First-principles data

With DFT (PBEsol), we obtain for Y4CuIr3 [Im-3m] a coefficient of linear expansion at 300 K averaged over the three principal axes of 9.425 ×10⁻⁶ K⁻¹, a macroscopic Grüneisen parameter at 300 K of 1.717, a constant-pressure heat capacity at 300 K of 198.64 J/(mol K) and an entropy at 298.15 K of 324.48 J/(mol K).
With PBEsol+DMFT, we obtain for Cu3Au-type Ni3In an electronic specific heat coefficient of 25.476 mJ/(mol K²). In experiments on Ni3In (P63/mmc), the Sommerfeld coefficient is 51.6 mJ/(mol K²) (with the phonons' share taken from Ni₃Sn, at a low temperature, from the heat capacity, on a sintered polycrystal).